Computed values

1. hexagonal Al₃La₃RuSi₂ (P6̄2m, no. 189): r²SCAN mean interband ε2 from 800 to 2500 nm 19
2. tetragonal CuTe₂Zn (I4̄2d, no. 122): r2SCAN+rVV10 field gradient Vzz (Cu) -0.06 ×10²¹ V/m², field gradient's asymmetry (Cu) 0.00, quadrupole coupling size (Cu) 0.344 MHz, highest NQR line (Cu) 0.172 MHz, field gradient Vzz (Zn) 0.10 ×10²¹ V/m², field gradient's asymmetry (Zn) 0.00
3. orthorhombic Ge₄LaNa₂ (Immm, no. 71): r²SCAN shear modulus 24 GPa, Young's modulus 60 GPa
4. BaCa2O3 (P-3m1): r²SCAN density 4.58 g/cm³, energy above competing phases 89 meV/atom, cohesive energy 5.43 eV/atom
5. tetragonal PtRhScY (P4mm, no. 99): r²SCAN interband ε2 (3 eV) 6.6, interband ε2 (5 eV) 12
6. hexagonal NSn₃Zr₅ (P6₃/mcm, no. 193), (101̄1)-oriented surface, top layer half a plane of ZrSn, then ZrSn and ZrSn and, on the other side, top layer half a plane of ZrSn, then Zr: r²SCAN mean surface energy 1.62 J/m², mean tensile surface stress averaged over directions 1.3 N/m
7. orthorhombic NiPd(NH₃)₄(C₂O₄)₂·4H₂O (I222, no. 23): r2SCAN+U+rVV10 site moments (Ni) 1.72 μB
8. orthorhombic Ca₂CeO₄ (Pbam, no. 55): r2SCAN+SOC valence spin splitting 0.00 meV, valence spin splitting coefficient α 0.00 eV Å, conduction spin splitting 0.00 meV, conduction spin splitting coefficient α 0.00 eV Å
9. trigonal AlMg₂N₁₂Ti₉ (P3̄m1, no. 164): r2SCAN, from the optical spectrum plasma energy of the free electrons 5.18 eV
10. triclinic Mo₂O₁₁PbSe₂ (P1̄, no. 2): r2SCAN+rVV10 electron effective mass 5.60 m_e
11. monoclinic Mg₂PbSeSnTe₃ (Pm, no. 6): GGA-PBEsol volume 32.4 Å³/atom
12. hexagonal Fe₃Ge₂Hf (P6₃/mmc, no. 194): r²SCAN unscreened plasma energy of free electrons 3.39 eV, least unscreened plasma energy over polarisations 2.81 eV, lowest plasmon 18.47 eV, plasmonic quality −ε1/ε2 at 633 nm 0.17, sunlight absorbed by an opaque piece 42 %, daylight through a 10 nm film 26 %
13. Th3Au4 (R-3): r²SCAN states at Fermi level with spin-orbit coupling 0.85 per eV per atom
14. triclinic MoPd₈Pt₂ (P1̄, no. 2): r²SCAN states at the Fermi level per eV per atom of its element (Mo 4d) 1.21, states at the Fermi level per eV per atom of its element (Pd 4d) 0.65, states at the Fermi level per eV per atom of its element (Pt 5d) 0.89
15. cubic GeMnRhTi (F4̄3m, no. 216): r²SCAN rms displacement along one axis at 0 K (Ti) 0.039 Å, rms displacement along one axis at 0 K (Mn) 0.037 Å, rms displacement along one axis at 0 K (Rh) 0.032 Å, rms displacement along one axis at 0 K (Ge) 0.036 Å
16. Cs2Hg3I8·H2O (Cm): r2SCAN shifted to the HSE06 gap+SOC refractive index at 589 nm (along b) 2.25, refractive index at 589 nm (at 26° from a) 2.30, refractive index at 589 nm (at 43° from c) 2.42
17. rhombohedral CaO₁₂Pd₃V₄ (R3̄, no. 148): HSE sizes of the largest moments within atomic spheres (V) 0.83 μB
18. cubic Ga₄Mn (Im3̄m, no. 229): PBEsol+DMFT largest lasting moment of a d shell in the paramagnet 0.696 μB, largest instantaneous moment of a d shell 2.014 μB, mass enhancement of the quasiparticles 1.742
19. orthorhombic Ag₆CaSr₅ (Immm, no. 71): r²SCAN permittivity at 633 nm (ε1) 0.45, permittivity at 633 nm (ε2) 8.1
20. orthorhombic AuCrSe₃Sn (Cmcm, no. 63): r²SCAN elastic constant (C11) 87.8 GPa, elastic constant (C12) 30.7 GPa, elastic constant (C13) 33.2 GPa, elastic constant (C22) 52.0 GPa, elastic constant (C23) 53.9 GPa, elastic constant (C33) 159 GPa
21. monoclinic Cl₄LiPbRb (P2₁/m, no. 11): r2SCAN+rVV10 energy above hull 37 meV/atom, cohesive energy 3.41 eV/atom, density 3.88 g/cm³, formation energy with spin-orbit coupling -1.823 eV/atom
22. FeNiPt2 (I4/mmm): r²SCAN states at Fermi level with spin-orbit coupling 0.85 per eV per atom, cohesive energy with spin-orbit coupling 5.14 eV/atom
23. BaMnO3 (P63mc): PBE0 spin moment of Mn 2.54 μB [lab value: BaMnO3 (P63/mmc): ordered moment 1.31 μB (for Mn, 1.7 K, neutron powder diffraction)]
24. AgBi2InS5 (Cmc21), holes: HSE06+SOC Seebeck coefficient at 300 K (doping 1e+18 per cm³) 543 μV/K, Seebeck coefficient at 300 K (doping 1e+19 per cm³) 347 μV/K, Seebeck coefficient at 300 K (doping 1e+20 per cm³) 170 μV/K, Seebeck coefficient at 300 K (doping 1e+21 per cm³) 49 μV/K